formula & space group & lab value & functional & atomic volume [Å3/atom] \\
\hline
SrC18 & P-62m, No. 189 & - & r2SCAN+rVV10 & 9.7 \\
PtRuNiTi & Pmmm, No. 47 & - & r2SCAN & 13.5 \\
Pt2Ni3Sn4 & P3m1 & - & r2SCAN & 17.4 \\
Ga2Zn2Ca2Ba & R-3m, No. 166 & - & PBEsol & 26.0 \\
ordered YSe0.75S0.25 & Pm-3m, No. 221 & - & r2SCAN & 23.2 \\
barium magnesium tantalum oxide & P6_3/mmc, No. 194 & Ba3MgTa2O9 (P-3m1): volume 13.65 Å³/atom (diffraction) & HSE06 & 14.3 \\
ordered Ga0.5Al0.5P0.25As0.75 & Fmm2, No. 42 & - & r2SCAN & 22.2 \\
H3PS4 & Cm, No. 8 & - & MACE-MPA-0+D3(BJ) (machine-learned potential) & 19.3 \\